crystal  symmetry  system  functional  bulk modulus K [GPa]  lab value
C7H9NO2  P-1  -  r2SCAN+rVV10  16  -
hexagonal La₃RhAl₃Si₂  P-62m  -  r2SCAN  81  -
trigonal CsScCdBr₆  P312  -  PBEsol  14  -
AlTiN2  P4/mmm  -  r2SCAN  279  -
monoclinic Mg₂As₂O₇·2H₂O  P2₁/c  -  r2SCAN  60  -
monoclinic ScW₄O₁₂  C2/m  -  r2SCAN+U  156  -
monoclinic Hf(CN₂)₂  P2₁/c  -  r2SCAN+rVV10  116  -
rhombohedral Ba₂Ti₇O₁₆  R-3  -  r2SCAN  202  -
GaAsS4  I-4  on the lattice of InAsS4  PET-OMat-S (machine-learned potential)  12  -
monoclinic Gd₃Na₂InS₆  C2/m  -  SevenNet-0 (machine-learned potential)  43  -
Re2C  P63/mmc  -  r2SCAN  426  bulk modulus 405 GPa (powder XRD under compression)
rhombohedral Sn₄Te₃S  R-3m  -  r2SCAN+rVV10  50  -
orthorhombic YZr₂  Cmcm  -  r2SCAN  66  -
monoclinic Hf₃ZrN  C2/m  -  r2SCAN  135  -
monoclinic Ag₂HgGeS₃Se  Cm  -  PET-OMat-S+D3(BJ) (machine-learned potential)  46  -
orthorhombic Zn₃Fe₂O₇  Cmc2₁  -  r2SCAN+U  173  -
Pt2Cu13  P-1  -  r2SCAN  175  -
Na2Fe(SO4)F3  P21/m  -  r2SCAN+U  35  -
orthorhombic Fe₂AlCrO₆  Pna2₁  -  r2SCAN+U  197  -
hexagonal BaSb  P-6m2  -  r2SCAN+rVV10  30  -
monoclinic Ba₂MgPt₂In₃  Cm  -  r2SCAN  46  -
V2RuSi6  Cccm  -  r2SCAN  202  -
hexagonal KHF₂  P6₃/mmc  at the lattice parameters of TlHF₂  r2SCAN  11  unstrained KHF2 (I4/mcm): bulk modulus 25.1 GPa (powder)
C4H4O2  P-1  -  r2SCAN+rVV10  13  -